Computed values

## Al0.5625Ga0.4375N/In0.25Ga0.75N on GaN(10−10)
HSE06 with spin–orbit coupling results
electron barrier from the first layer into the second: -1.141 eV
calculated first layer's gap: 4.117 eV
calculated second layer's gap: 2.429 eV

## ordered Zr$_{0.125}$Ti$_{0.875}$N (#225)
r2SCAN meta-GGA results
highest phonon frequency: 662 cm-1
mean phonon frequency: 380 cm-1
Debye temperature of the mean phonon frequency: 729 K
widest phonon gap: 172 cm-1
zero point energy: 70.7 meV/atom
isochoric specific heat at 298 K: 0.554 J/(g K)

## copper titanium sulfide (CuTi$_{3}$S$_{6}$) (#148)
r2SCAN meta-GGA results
field gradient Vzz (Cu): 1.11 ×10²¹ V/m²
field gradient's asymmetry (Cu): 0.00
quadrupole coupling size (Cu): 5.91 MHz
highest NQR line (Cu): 2.95 MHz
field gradient Vzz (S): 3.27 ×10²¹ V/m²
field gradient's asymmetry (S): 0.09

## Sr$_{2}$ZnSbN (#11)
r2SCAN and r2SCAN+rVV10 results
electronic permittivity: 8.14
ionic permittivity: 8.56
refractive index: 2.85
birefringence: 0.560
reflectance below the gap: 0.231
electronic polarisability: 20.7 Å³ per formula unit

## Hf3Nb3Sn2 (R32)
r2SCAN meta-GGA results
states at the Fermi level: 1.26 per eV per atom

## ZnIn$_{2}$Te$_{2}$Se$_{2}$ (#1)
r2SCAN+rVV10 and r2SCAN results
remark: signs depend on the cell's orientation
piezoelectric stress coefficient (e11): -0.05 C/m²
piezoelectric stress coefficient (e12): -0.02 C/m²
piezoelectric stress coefficient (e13): -0.02 C/m²
piezoelectric stress coefficient (e14): 0.14 C/m²
piezoelectric stress coefficient (e15): -0.05 C/m²
piezoelectric stress coefficient (e16): 0.01 C/m²

## francium iron sulfide (FrFe$_{2}$S$_{3}$) (#63)
r2SCAN meta-GGA results
mean field temperature: 1890 K
Curie Weiss temperature: -1490 K
magnon bandwidth: 283 meV
fastest magnon speed: 94 km/s

## bismuth nickel aluminum oxide (Bi$_{2}$NiAlO$_{6}$) (#146)
r2SCAN+U results
bulk over shear modulus: 1.90
longitudinal sound speed: 5.13 km/s
transverse sound speed: 2.86 km/s
mean sound speed: 3.18 km/s
Debye temperature: 416 K
minimum lattice thermal conductivity: 1.2 W/(m K)

## AgAlSe2 (P3m1)
HSE06 hybrid DFT results
volume: 21 Å³ per atom
lab value: AgAlSe2 (I-42d): volume = 23.83 Å³/atom (diffraction)

## francium gadolinium molybdenum oxide (FrGdMo$_{2}$O$_{8}$) (#13)
r2SCAN+U results
volume: 17 Å³ per atom

## calcium copper gallium silicide (CaCu$_{2}$GaSi) (#44)
r2SCAN meta-GGA results
resistivity times mean free path along worst axis: 14.2 ×10⁻¹⁶ Ω m²

## Zr3NiN (Cmcm)
r2SCAN meta-GGA results
highest phonon energy: 61 meV

## CaAg2GeS4 (I222)
r2SCAN meta-GGA results
remark: signs depend on the cell's orientation
second-harmonic coefficient (d14): -5.97 pm/V

## Im-3m K(110) on I-42d CuGaTe2(110)
r2SCAN+rVV10 results
shortest distance across: 3.06 Å
interface dipole: -2.33 eV

## BN (#216), pair made of magnesium replacing boron and oxygen replacing nitrogen
PBE0 results
binding energy (positive if they attract) (Mg_B(-1) + O_N(+1) → Mg_B–O_N(0)): 1.94 eV

## LaMnPoO$_{6}$ (#15)
r2SCAN+U results
electron mass (along b): 1.2 m_e
electron mass (at 25° from a): 1.4 m_e
electron mass (at 2° from [101]): 2.1 m_e

## barium yttrium iron oxide (Ba$_{3}$YFe$_{2}$O$_{9}$) (#164)
r2SCAN+U results
magnetisation: 0.40 T
spin polarisation at Fermi level: 92 %

## SiSb$_{2}$ (#55)
r2SCAN+rVV10 results
energy above hull: 102 meV/atom
cohesive energy: 3.37 eV/atom
density: 5.10 g/cm³
formation energy with spin-orbit coupling: 0.104 eV/atom

## YPd$_{15}$Bi$_{4}$ intermetallic (#123)
r2SCAN meta-GGA results
interband ε2 (3 eV): 13
interband ε2 (5 eV): 8.1

## RbYbP$_{4}$O$_{12}$ (#14)
r2SCAN meta-GGA results
magnetisation: 0.049 T

## CsAg3Hg2SnAs4Se12 (C2), temperature: 300
r2SCAN+rVV10 results
lattice thermal conductivity along c at 300 K by the Boltzmann equation in r2SCAN: 0.28 W/(m K)

## Zr$_{2}$IrAu intermetallic (#123)
r2SCAN meta-GGA results
states at the Fermi level per eV per atom of its element (Zr 4d): 1.15
states at the Fermi level per eV per atom of its element (Ir 5d): 0.50
states at the Fermi level per eV per atom of its element (Au 5d): 0.12

## Al$_{8}$C$_{3}$N$_{4}$ (#166)
r2SCAN meta-GGA results
absorption of a small sphere in water (400 to 700 nm): 1.3 μm²/μm³
absorption of a small sphere in water (700 to 1350 nm): 3.2 μm²/μm³

## Y$_{6}$InSi$_{2}$Te$_{3}$ (#12)
r2SCAN+rVV10 results
unscreened plasma energy of free electrons: 2.02 eV
least unscreened plasma energy over polarisations: 1.50 eV
lowest plasmon: 14.75 eV
sunlight absorbed by an opaque piece: 59 %
daylight through a 10 nm film: 45 %
width of hyperbolic range: 0.00 eV